Simulation summary

Task: estimate the HSE06 hybrid DFT result for monoclinic MnGeI4 in C2/m, No. 12.
Answer: largest absolute integrated magnetization in any Mn atomic sphere 4.63 Bohr magnetons

Q: What does HSE06 hybrid DFT give for ZnIrF6 in P-31c?
A: The largest absolute integrated magnetization in any Ir atomic sphere is 0.55 Bohr magnetons.

Task: estimate the HSE06 hybrid DFT result for melilite-type Ba2MnGe2O7.
Answer: largest absolute integrated magnetization in any Mn atomic sphere 4.08 Bohr magnetons

Task: estimate the HSE06 hybrid DFT result for monoclinic Ga2V3O8 in C2/c, No. 15.
Answer: largest absolute integrated magnetization in any V atomic sphere 1.50 Bohr magnetons

Q: What does HSE06 hybrid DFT give for trirutile-type LiV2F6?
A: The largest absolute integrated magnetization in any V atomic sphere is 1.92 Bohr magnetons.

Task: estimate the HSE06 hybrid DFT result for K4W2OCl10 in I4/mmm.
Answer: largest absolute integrated magnetization in any W atomic sphere 0.79 Bohr magnetons and largest absolute integrated magnetization in any O atomic sphere 0.20 Bohr magnetons

Q: What does HSE06 hybrid DFT give for Rb3BaNi2F9 in P-3m1?
A: The largest absolute integrated magnetization in any Ni atomic sphere is 1.75 Bohr magnetons.

Q: What does HSE06 hybrid DFT give for Na3Li3MnCl8 in R-3m?
A: The largest absolute integrated magnetization in any Mn atomic sphere is 4.51 Bohr magnetons.

Task: estimate the HSE06 hybrid DFT result for NaOsAsO6 in C2.
Answer: largest absolute integrated magnetization in any Os atomic sphere 0.80 Bohr magnetons and largest absolute integrated magnetization in any O atomic sphere 0.11 Bohr magnetons

Task: estimate the HSE06 hybrid DFT result for orthorhombic LaYbS3 in Pnma, No. 62.
Answer: largest absolute integrated magnetization in any Yb atomic sphere 0.97 Bohr magnetons

Task: estimate the HSE06 hybrid DFT result for FeGa2Cl8 in C2/c.
Answer: largest absolute integrated magnetization in any Fe atomic sphere 3.63 Bohr magnetons

Q: What does HSE06 hybrid DFT give for monoclinic CsTi2Br7 in P21/m, No. 11?
A: The largest absolute integrated magnetization in any Ti atomic sphere is 0.83 Bohr magnetons.

Task: estimate the HSE06 hybrid DFT result for orthorhombic YCrGeO5 in Pbam, No. 55.
Answer: largest absolute integrated magnetization in any Cr atomic sphere 2.40 Bohr magnetons

Task: estimate the HSE06 hybrid DFT result for orthorhombic VOF (vanadium(III) oxyfluoride) in Pmn21, No. 31.
Answer: largest absolute integrated magnetization in any V atomic sphere 1.52 Bohr magnetons

Experimentally, RbMoO(PO4)Cl (P4/nmm) has an ordered moment of 0.53 μB (for Mo, at 1.5 K, by neutron diffraction, on a powder).
Q: What does HSE06 hybrid DFT give for tetragonal RbMoO(PO4)Cl in P4/nmm, No. 129?
A: The largest absolute integrated magnetization in any Mo atomic sphere is 0.41 Bohr magnetons.

Q: What does HSE06 hybrid DFT give for triclinic TlCdFe2Cl8 in P1, No. 1?
A: The largest absolute integrated magnetization in any Fe atomic sphere is 3.92 Bohr magnetons and the largest absolute integrated magnetization in any Cl atomic sphere is 0.18 Bohr magnetons.

Q: What does HSE06 hybrid DFT give for tetragonal Rb2TlIrO4 in I-4m2, No. 119?
A: The largest absolute integrated magnetization in any Ir atomic sphere is 0.70 Bohr magnetons and the largest absolute integrated magnetization in any O atomic sphere is 0.22 Bohr magnetons.

Task: estimate the HSE06 hybrid DFT result for monoclinic Ag2OF2 in C2/m, No. 12.
Answer: largest absolute integrated magnetization in any O atomic sphere 0.52 Bohr magnetons and largest absolute integrated magnetization in any Ag atomic sphere 0.11 Bohr magnetons

Task: estimate the HSE06 hybrid DFT result for cubic Ac4Cu3GaO12 in Im-3m, No. 229.
Answer: largest absolute integrated magnetization in any Cu atomic sphere 1.00 Bohr magnetons and largest absolute integrated magnetization in any O atomic sphere 0.12 Bohr magnetons

Task: estimate the HSE06 hybrid DFT result for Cs2CuF8 in C2/m.
Answer: largest absolute integrated magnetization in any Cu atomic sphere 0.53 Bohr magnetons and largest absolute integrated magnetization in any F atomic sphere 0.21 Bohr magnetons

Task: estimate the HSE06 hybrid DFT result for monoclinic TlAg2F6 in P21/c, No. 14.
Answer: largest absolute integrated magnetization in any Ag atomic sphere 0.34 Bohr magnetons

Q: What does HSE06 hybrid DFT give for triclinic Fe3SnV2(PO4)6 in P1, No. 1?
A: The largest absolute integrated magnetization in any Fe atomic sphere is 4.03 Bohr magnetons and the largest absolute integrated magnetization in any V atomic sphere is 2.22 Bohr magnetons.

Task: estimate the HSE06 hybrid DFT result for orthorhombic Ba2NiPdO5 in Cmc21, No. 36.
Answer: largest absolute integrated magnetization in any Ni atomic sphere 1.71 Bohr magnetons, largest absolute integrated magnetization in any O atomic sphere 0.20 Bohr magnetons and largest absolute integrated magnetization in any Pd atomic sphere 0.19 Bohr magnetons

Task: estimate the HSE06 hybrid DFT result for RbMnGaF6 in P312.
Answer: largest absolute integrated magnetization in any Mn atomic sphere 4.29 Bohr magnetons